Na$_{3}$Ag$_{3}$CuF$_{8}$ (C2/m, no. 12)
functional: r2SCAN+U
saturation magnetic polarisation J$_{s}$: 0.055 T

Al$_{5}$NP$_{3}$As (R3m, no. 160)
functional: r2SCAN
calculated VBM–CBM gap: 0.4 eV

HfTiNiSi$_{2}$ (I$\bar{4}$m2, no. 119), Sc substitutional on Hf, 1 in 5
functional: optB86b-vdW
remark: doubtful: it includes the strain energy of another functional's geometry
energy of substitution: -0.5 eV

PtSnS2Te2 (P3m1)
functional: HSE06+D3(BJ)
formation energy from the elements: -0.5 eV/atom

Ti3NbO8 (C2/m)
functional: r2SCAN+U
bulk-to-shear modulus ratio: 2.07
longitudinal speed of sound: 8.94 km/s
transverse speed of sound: 4.84 km/s
Debye-averaged speed of sound: 5.40 km/s
Debye characteristic temperature: 726 K
theoretical minimum κ$_{L}$: 2.1 W m-1 K-1

Cs$_{4}$Rb$_{3}$TlI$_{8}$ (R$\bar{3}$m, no. 166)
functional: r2SCAN+rVV10
Cs 5p PDOS per atom integrated over occupied states: 6.0
barycentre of the filled part of the Cs 5p band referenced to the valence band edge E$_{v}$: -7.25 eV
Rb 4p PDOS per atom integrated over occupied states: 6.0
barycentre of the filled part of the Rb 4p band referenced to the valence band edge E$_{v}$: -9.69 eV
Tl 6s PDOS per atom integrated over occupied states: 2.0
barycentre of the filled part of the Tl 6s band referenced to the valence band edge E$_{v}$: -3.62 eV

Zr$_{4}$BiSbAs$_{2}$ (P$\bar{6}$m2, no. 187)
functional: r2SCAN
DOS(E$_{F}$): 0.28 per eV per atom

P-6m2 MoP(10-10) on Pmc21 ScAlN2(010) [wurtzite (10-10)]
functional: r2SCAN+rVV10
remark: this method failed a lab check: work of separation
work of separation: 1.78 J/m2

Ti$_{2}$Ga$_{5}$ (P4/mbm, no. 127)
functional: PBEsol+DMFT
largest long-lived d-shell local moment in the paramagnetic state: 0.274 Bohr magnetons
max. d-shell μ$_{inst}$: 1.650 Bohr magnetons
mass enhancement m*/m: 1.244

In$_{4}$Bi$_{2}$SeS$_{7}$ (Cm, no. 8)
functional: r2SCAN
D(E) averaged from about 0.4 eV below to about 0.4 eV above E$_{F}$: 0.257 states/eV per atom

HfZrPt (P4/mmm, no. 123)
functional: r2SCAN
DOS(E$_{F}$) (with SOC): 0.47 per eV per atom
atomisation energy per atom including spin-orbit effects: 6.37 eV/atom

titanium(IV) oxysulfate (C2/c, no. 15), neutral missing Ti atom, site 4e at 0 0.09 0.25, Ti-rich
functional: r2SCAN
E$_{f}$ (unrelaxed): 17.78 eV
net moment change: 2 Bohr magnetons

SrSn$_{3}$S$_{4}$ (Pm, no. 6)
functional: r2SCAN+rVV10
hydrostatic pressure coefficient of the energy gap: -6.1 meV/GPa
calculated bandgap volume deformation potential α$_{V}$: 0.25 eV
calculated volume deformation potential of the minimum direct band gap: 0.46 eV
bulk modulus −V(∂P/∂V): 40.9 GPa

AsOF (P21), -1% biaxial strain in the (010) plane
functional: rev-vdW-DF2
effective mass of electrons: 1.19 mₑ

Na$_{2}$TlPmI$_{6}$ (R3, no. 146)
functional: r2SCAN+rVV10
formation energy from the elements: -1.4 eV/atom

Ti6FeNi5 (P2/m)
functional: r2SCAN + spin-orbit coupling
spin magnetization: 0.12 T

Ba$_{7}$PtAu$_{4}$ (Cm, no. 8)
functional: r2SCAN
DOS(E$_{F}$) (with SOC): 0.64 per eV per atom

tungstic oxide (P2$_{1}$/c, no. 14), C substitutional on W
functional: r2SCAN with HSE06 band edges
zero-phonon line energy E$_{ZPL}$ for capture of an electron by the defect with charge -1: 1.81 eV
mean phonon energy E$_{ph}$ for capture of an electron by the -1 charge state: 90 meV
classical barrier for nonradiative electron capture in the -1 charge state: 0.15 eV
photoluminescence peak energy for radiative recombination of a conduction-band electron with the defect in charge state -1: 0.79 eV
full width at half maximum of the emission band at 300 K for electron capture at charge -1: 0.74 eV

ammonium hexachloropalladate(IV) (Fm$\bar{3}$m, no. 225)
functional: r2SCAN+rVV10
Cl 3p PDOS per atom integrated over occupied states: 5.4
barycentre of the filled part of the Cl 3p band referenced to the valence band edge E$_{v}$: -1.47 eV

Ba$_{2}$SrTi$_{2}$O$_{7}$ (I4/mmm, no. 139)
functional: r2SCAN
V$_{zz}$ at the Ba nucleus: 0.033 ×10²¹ V/m²
η$_{Q}$(Ba): 0.00
absolute value of eQV_zz/h at the barium nucleus: 0.187 MHz
highest Ba NQR frequency: 0.094 MHz
V$_{zz}$ at the Sr nucleus: 0.58 ×10²¹ V/m²
η$_{Q}$(Sr): 0.00

La$_{2}$CoB$_{10}$ (Pbam, no. 55)
functional: r2SCAN
interband imaginary permittivity ε″ at 3 eV: 10
interband imaginary permittivity ε″ at 5 eV: 7.7

BaLaGaO$_{4}$ (P2$_{1}$2$_{1}$2$_{1}$, no. 19), at 300 K
functional: r2SCAN
phonon thermal conductivity in the a direction inside one 100 nm grain: 1.6 W m-1 K-1
lattice thermal conductivity along the b axis within a single 100 nm grain: 1.6 W m-1 K-1
lattice thermal conductivity along the c axis within a single 100 nm grain: 1.6 W m-1 K-1

YAl (Cmcm, no. 63), (001) surface plane, top layer YAl, then YAl
functional: r2SCAN
mean in-plane tensile surface stress: 0.9 N/m

AlCa₂S₅Sc (No. 36)
functional: r2SCAN
highest thickness-shear piezoelectric coupling K²: 4.2 %
largest effective transverse piezoelectric coefficient of a clamped film: 0.42 C/m2
maximum thin-film energy harvesting figure of merit: 1.1 GPa

Ba3Ag2Au3 (Cmcm)
functional: r2SCAN
V$_{zz}$ at the Ag nucleus: 9.77 ×10²¹ V/m²
η$_{Q}$(Ag): 0.10

V$_{2}$CAs MAX phase
functional: LAK
average volume per atom: 12 Å^3/atom

V$_{7}$N$_{6}$ (R$\bar{3}$, no. 148)
functional: r2SCAN
shear modulus: 196 GPa
Young's modulus (Y): 481 GPa

Au$_{7}$GeBi$_{2}$ (P$\bar{4}$m2, no. 115)
functional: r2SCAN
mean Bader effective charge Q$_{B}$ of Au: -0.27 e
mean Bader effective charge Q$_{B}$ of Ge: 0.46 e
mean Bader effective charge Q$_{B}$ of Bi: 0.72 e

C$_{12}$H$_{12}$HoNaO$_{12}$ (C222$_{1}$, no. 20)
functional: r2SCAN+rVV10
O 2p PDOS per atom integrated over occupied states: 4.8
barycentre of the filled part of the O 2p band referenced to the valence band edge E$_{v}$: -3.47 eV

BaNiSn$_{3}$ (I4mm, no. 107), +2% biaxial strain in the (001) plane
functional: r2SCAN
unit cell dimension a: 4.927 Å
cell parameter along the c axis: 10.82 Å
density: 6.983 g/cm³
mean nearest-neighbour distance: 2.791 Å
minimum distance from Ni to its nearest neighbors: 2.551 Å
d$_{max}$ from Ni to its first coordination shell: 2.638 Å
measured: unstrained BaNiSn3 (I4mm): a = 4.82 Å (single crystal, single-crystal X-ray diffraction)

ZnBe$_{2}$Se$_{3}$ (Cc, no. 9), at 300 K
functional: r2SCAN
frequency below which phonons contribute 50% of κ$_{L}$: 50 1/cm
frequency below which phonons contribute 90% of κ$_{L}$: 149 1/cm

Cd$_{5}$SSe$_{3}$Te (R3m, no. 160)
functional: PET-MAD-S 1.6 (machine-learned potential)
lowest q = 0 optical phonon frequency ν$_{opt}$ (minus sign if imaginary): 23.76 1/cm
mean κ$_{lat}$ (T = 300 K): 4.454 W m-1 K-1
lattice thermal conductivity κ$_{⊥}$ (normal to c) at 300 K: 4.472 W m-1 K-1
κ$_{L}$ along the c axis at 300 K: 4.419 W m-1 K-1
orientation-averaged phonon thermal conductivity at 300 K for isotopically pure material: 4.524 W m-1 K-1